Ni<sub>2</sub>Mo<sub>5</sub> in C2/m, pressure: 6 GPa
functional: DFT (r2SCAN)
average volume per atom: 14.0 A^3/atom

Ni<sub>2</sub>Co in I4/mmm, (001) biaxial strain, ε = -1%
functional: optB88-vdW
average volume per atom: 10.7 A^3/atom

ZnBaSb<sub>2</sub> in I4/mmm
functional: DFT (r2SCAN)
average volume per atom: 30.4 A^3/atom

Sc<sub>2</sub>Mg<sub>2</sub>N<sub>2</sub>SO in I4/mmm
functional: OFR2
average volume per atom: 12.2 A^3/atom

HfY<sub>5</sub>N<sub>6</sub> in C2/m
functional: DFT (r2SCAN)
average volume per atom: 14.0 A^3/atom

FeRh5Ga4 in P4/mmm
functional: DFT (r2SCAN)
average volume per atom: 13.5 A^3/atom

GaNb<sub>3</sub>C in Cmcm
functional: DFT (r2SCAN)
average volume per atom: 14.9 A^3/atom

hexagonal silver oxide
functional: r²SCAN+rVV10
average volume per atom: 13.9 A^3/atom
experimental value: Ag2O (Pn-3m): volume 17.98 Å³/atom (diffraction)

CuIn in P6<sub>3</sub>/mmc
functional: BEEF-vdW
average volume per atom: 20.2 A^3/atom

WTiC<sub>2</sub> in P6<sub>3</sub>/mmc
functional: DFT (r2SCAN)
average volume per atom: 10.1 A^3/atom

B<sub>4</sub>N<sub>2</sub>AsP in Pm, pressure: 3 GPa
functional: hybrid DFT (HSE06)
average volume per atom: 8.8 A^3/atom

CoFe<sub>2</sub>MnB<sub>4</sub> in Pm
functional: DFT (r2SCAN)
average volume per atom: 8.1 A^3/atom